Rb2GaPuCl6 (space group P2_1/c, No. 14) by r2SCAN+U -> volume 33 Å³ per atom
Y2CoRu3 (space group R-3m) by r²SCAN -> field gradient Vzz (Ru) 3.77 ×10²¹ V/m², field gradient's asymmetry (Ru) 0.39, quadrupole coupling size (Ru) 41.9 MHz, highest NQR line (Ru) 12.2 MHz
LiPuVF6 (space group P-31c, No. 163) by r2SCAN+U -> volume 13 Å³ per atom
Mo2CuAl5 (space group P4/mmm, No. 123) by r²SCAN -> plasma frequency 1.96 eV, rms Fermi velocity 4.69 ×10⁵ m/s, resistivity times mean free path 62.2 ×10⁻¹⁶ Ω m², lowest plasma frequency 1.68 eV, highest plasma frequency 2.42 eV, resistivity times mean free path along best axis 40.9 ×10⁻¹⁶ Ω m²
Y3MoO7 (space group C222_1, No. 20) by Meep, on r2SCAN+U with the gap of HSE06 -> wire-grid extinction ratio at 193 nm 12.4 dB, wire-grid transmittance at 193 nm 48 %
Ba2VO3 (space group C2/m), on the lattice of Sr2VO3 by HSE06 -> magnetic moment 0.0 μB per atom
Ba5La3Se8 (space group R-3m) by r2SCAN+rVV10 -> formation energy -2.3 eV per atom
Au2Mg3 (space group R-3m, No. 166) by PET-MAD-S 1.6 (machine-learned potential) -> elastic constant C11 64.06 GPa, elastic constant C12 44.33 GPa, elastic constant C13 54.73 GPa, elastic constant C33 120.5 GPa, elastic constant C44 27.30 GPa
Sc3RhC4 (space group C2/m, No. 12), p-type carriers by r2SCAN+SOC (remark: The undoped crystal's own electrons and holes change the coefficient by 10 μV/K or more up to 10²¹ per cm³ at 300 K, up to 10²¹ at 600 K and up to 10²¹ at 900 K, and the second set's often at heavier doping and lower temperature too. Those values hang on the overlap, and on giving electrons and holes the same relaxation time. r2SCAN can close a real gap) -> highest power factor over relaxation time (300 K) 6.4 ×10¹⁰ W/(m K² s), highest power factor over relaxation time (600 K) 13 ×10¹⁰ W/(m K² s), highest power factor over relaxation time (900 K) 13 ×10¹⁰ W/(m K² s)
TiOCl (space group Pmmn) by B3LYP (remark: it relaxed far from the starting structure) -> lattice constant a 3.460 Å, lattice constant b 3.787 Å, lattice constant c 12.095 Å; vs experiment: a = 3.789 Å (orthorhombic layered, 293 K, powder x-ray diffraction, on the paper's own axes)
Sc2RhPt3Si4 (space group P-4m2, No. 115) by r²SCAN (remark: metallic, and in good metals electrons carry most of the heat) -> bulk over shear modulus 3.04, longitudinal sound speed 5.28 km/s, transverse sound speed 2.53 km/s, mean sound speed 2.84 km/s, Debye temperature 336 K, minimum lattice thermal conductivity 0.91 W/(m K)
C7H9ClN4O (space group P-1, No. 2) by r2SCAN+rVV10 shifted to the HSE06 gap -> onset of direct absorption at 1 per μm 4.27 eV, calculated onset above band gap 0.08 eV, onset of direct absorption at 10 per μm 4.34 eV, direct absorption at 589 nm 0.00 per μm, efficiency of an ideal solar cell 0.5 μm thick by direct absorption 0.0 %
amorphous La40Ta35Al25 oxide by r2SCAN+rVV10 (remark: a learned potential made the glass) -> electronic dielectric constant 3.97, static dielectric constant 20.5
AgGaI2Br2 (space group P1, No. 1) by r2SCAN+rVV10 -> field gradient Vzz (Ag) 1.17 ×10²¹ V/m², field gradient's asymmetry (Ag) 0.75, field gradient Vzz (Ga) 0.68 ×10²¹ V/m², field gradient's asymmetry (Ga) 0.41, quadrupole coupling size (Ga) 2.82 MHz, highest NQR line (Ga) 1.45 MHz
cobalt diphosphide (CoP2) (space group P2_1/c, No. 14), Se substituting for P, 4e Wyckoff site, (x, y, z) = (0.34, 0.63, 0.13) by r2SCAN with HSE06 band edges -> transition level above valence band (+1/0) 0.75 eV, transition level below conduction band (+1/0) 0.02 eV
Mn2PtB2 (space group Cmmm) by GGA-PBEsol (remark: doubtful: it relaxed to a cell whose proportions differ from the given one's by over 8%) -> lowest optical phonon at the zone centre (negative if imaginary) 122.0 cm⁻¹
C14 NbCo2 (space group P63/mmc) by r²SCAN -> plasma frequency 2.80 eV, rms Fermi velocity 1.77 ×10⁵ m/s, resistivity times mean free path 12.8 ×10⁻¹⁶ Ω m², lowest plasma frequency 2.75 eV, highest plasma frequency 2.83 eV, resistivity times mean free path along best axis 12.2 ×10⁻¹⁶ Ω m²
TiRu3Al2 (space group P4/mmm, No. 123) by r²SCAN -> density of states within about 0.4 eV of the Fermi level 0.595 states/eV per atom
Li2CuCoO4 (space group P2/m), (111) surface by r²SCAN (remark: on (111), next to Co and O) -> barrier to splitting gaseous H2 in r2SCAN 0.22 eV, barrier to splitting adsorbed H2 in r2SCAN 0.33 eV, transition-state energy for splitting H2 in r2SCAN 0.22 eV, energy of H2's fragments side by side in r2SCAN -0.69 eV
WCr3 (space group P4/mmm, No. 123) by r2SCAN+rVV10 (remark: doubtful) -> density of states within about 0.4 eV of the Fermi level 0.268 states/eV per atom, spin polarisation near the Fermi level -20.18 %, largest spin moment on one atom 2.527 μB
IrTa2O7 (space group P2_1/c, No. 14) by r2SCAN+rVV10 -> density 9.74 g/cm³, energy above competing phases 21 meV/atom, cohesive energy 6.89 eV/atom, states at Fermi level 0.17 per eV per atom
V2Cr2GaAl(10-10) slab (space group P3m1, No. 156) by r²SCAN -> surface energy 2.1 J/m²
Mg in place of Ga or In at the interface of TiN(001) on In0.5Ga0.5As(001), 1.44×10¹⁴ per cm² by HSE06 (remark: the Fermi level reaches a band edge; includes band bending; a coarse k-mesh; an idealized interface; the same calculation in r2SCAN failed its lab check on Si and Ge) -> shift of the electron barrier (doped less clean) 0.98 eV
2H-copper aluminum oxide (space group P6_3/mmc, No. 194) by a photodiode's simulation (drift-diffusion, with HSE06's gap and AMSET on r2SCAN's bands) -> quantum efficiency at 470 nm 0.00 %
rubidium tetrafluoroaluminate (RbAlF4) (space group P4/mbm, No. 127), wavelength: 589 by HSE06 with independent particles, at 589 nm -> refractive index at 589 nm, if that lies below the direct gap, on HSE06's bands 1.41, birefringence at 589 nm, if that lies below the direct gap, on HSE06's bands 0.008
Ca3Lu2CrFe4C10 (space group Amm2) by r²SCAN -> largest atomic moment 2.19 μB, magnetisation 0.44 T, size of the spin polarisation at Fermi level 11 %, lead of parallel spins over the best other order 5 meV per magnetic atom
Co2NiRh (space group I4/mmm) by r²SCAN -> unscreened plasma energy of free electrons 6.28 eV, least unscreened plasma energy over polarisations 6.03 eV, plasmonic quality −ε1/ε2 at 633 nm 0.43, sunlight absorbed by an opaque piece 29 %, daylight through a 10 nm film 17 %, width of hyperbolic range 0.00 eV
C12H8Cl2CuN4 (space group P2_1/c, No. 14) by r2SCAN+rVV10 shifted to the HSE06 gap -> refractive index at 589 nm (at 14° from a) 1.62, refractive index at 589 nm (at 21° from c) 1.91, refractive index at 589 nm (along b) 1.93
MgNi2IrO6 (space group R3, No. 146) by r2SCAN+U -> elastic constant (C11) 286 GPa, elastic constant (C12) 127 GPa, elastic constant (C13) 112 GPa, elastic constant (C33) 260 GPa, elastic constant (C44) 89.3 GPa, elastic constant (C14) 6.0 GPa
Zr6AuAl (space group P4/mmm) by r²SCAN -> elastic constant (C11) 153 GPa, elastic constant (C12) 83.4 GPa, elastic constant (C13) 89.3 GPa, elastic constant (C33) 154 GPa, elastic constant (C44) 55.1 GPa, elastic constant (C66) 49.8 GPa
GaInAsSb (space group P3m1, No. 156) by GGA-PBEsol -> lowest optical phonon at the zone centre (negative if imaginary) 25.60 cm⁻¹
Sr2LaRuO6 (space group P-1, No. 2) by PBEsol+SOC -> largest spin moment on one atom 1.952 μB, largest orbital moment on one atom, in size 0.034 μB